1. Ni2CuAgSn4 (P-3m1): r2SCAN meta-GGA volume per atom 19 A^3/atom
2. CsInS2 (I-4): DFT (PBE) volume per atom 33 A^3/atom
3. wurtzite indium arsenide (P6$_3$mc): DFT (PBEsol) volume per atom 28 A^3/atom; vs experiment: InAs (F-43m): volume = 27.79 Å³/atom (diffraction)
4. trigonal CaMg$_2$F$_6$ (P-31m): r2SCAN meta-GGA volume per atom 12 A^3/atom